{"formula": "CdCl2-type NiCl2", "sg": "R-3m", "xc": "BEEF-vdW", "spin magnetic moment μ_S on the nickel atom [μB]": 1.50, "experimental value": "ordered moment 2.11 μB (for Ni)"}